Q: What does r²SCAN+U give for orthorhombic BaDy2MnO5 [No. 62]?
A: The mean atomic volume is 14.1 Å³/atom.
As measured, BaDy2MnO5 (Pnma) has a volume of 14.22 Å³/atom (diffraction).

Task: estimate the DFT-r2SCAN result for tetragonal CuSnAs2 [No. 122].
Answer: mean atomic volume 23.8 Å³/atom